r2SCAN meta-GGA gives Ga1 N2 Y1 (No. 43) a calculated least direct gap of 2.76 eV. HSE06 hybrid DFT predicts that As2 Cd2 La1 O2 Pu1 (No. 99) has a calculated least direct gap of 1.55 eV. HSE06 hybrid DFT predicts that Cs1 K1 Pt1 Se2 (No. 44) has a calculated least direct gap of 2.67 eV, a calculated band gap with spin-orbit coupling of 1.99 eV and a calculated least direct gap with spin-orbit coupling of 2.62 eV. HSE06 hybrid DFT gives Mo1 O3 (No. 40) a calculated least direct gap of 4.58 eV and a calculated band gap with spin-orbit coupling of 3.49 eV. When Mo1 O3 (Pnma) is measured, the optical gap is 3.05 eV (approximate). When Mo1 O3 (orthorhombic alpha-Mo1 O3, Pnma) is measured, the smallest direct gap is 3.2 eV (nanostructure, diffuse reflectance spectroscopy).